First-principles data

Crystal; Space group; Case; Functional; Mean atomic volume [A^3/atom]; experiment
cubic CdS; No. 216; +0.8% [111] uniaxial strain; r²SCAN; 25.5; unstrained CdS (F-43m): volume = 24.81 Å³/atom (diffraction)